According to r2SCAN+D3(BJ), V₄TiC₅ in R-3m (under biaxial strain of -2% in the (0001) plane) has a mean atomic volume of 8.8 Å³/atom. According to PET-MAD-S 1.6 (machine-learned potential), BaAg₂AlSe₄ in I-42m has a mean atomic volume of 26.1 Å³/atom. According to LDA, Hf5FeZn4 in P4/mmm has a mean atomic volume of 16.3 Å³/atom. According to r2SCAN, Tl₂HSeBr in P2₁/m (under biaxial strain of +2.4% in the (001) plane) has a mean atomic volume of 29.0 Å³/atom. At the rVV10 level, C₂H₂N₆O₄ in P2₁/c (at a pressure of 3 GPa) shows a mean atomic volume of 9.7 Å³/atom. Experiment gives C2H2N6O4 (P21/c) at ambient pressure a volume of 11.47 Å³/atom (293 K, diffraction). At the PBEsol level, Zr2WMo in P4mm shows a mean atomic volume of 18.4 Å³/atom. According to r2SCAN, MgPd₇As₂Te₂ in I4/mmm has a mean atomic volume of 19.0 Å³/atom. According to r2SCAN, ZrTaN in P4/nmm has a mean atomic volume of 14.5 Å³/atom. According to MACE-MPA-0 (machine-learned potential), Ni₈CuAu₃ in P-6m2 has a mean atomic volume of 13.1 Å³/atom. According to r2SCAN, a chemically disordered alloy of Cu₂ZnGeS₃.₅₈₃Se₀.₄₁₇ in I-42m has a mean atomic volume of 18.8 Å³/atom. According to r2SCAN, Ti₃W in P2₁/m has a mean atomic volume of 16.8 Å³/atom. According to r2SCAN, BaAgZr₂F₁₁ in I4₁/a has a mean atomic volume of 13.7 Å³/atom. According to r2SCAN+rVV10, Ba₂Eu₂Sb₂O in I4/mmm has a mean atomic volume of 31.5 Å³/atom. At the r2SCAN+rVV10 level, K2Zr7Cl18 in P-1 shows a mean atomic volume of 24.5 Å³/atom. Experimentally, K2Zr7Cl18 (R-3) has a volume of 24.97 Å³/atom (diffraction). At the PBEsol level, VMoWSi₃C₆ in P3m1 (1/1 SL) shows a mean atomic volume of 11.2 Å³/atom. At the r2SCAN level, V₃Co₂Rh₃ in Immm shows a mean atomic volume of 12.8 Å³/atom.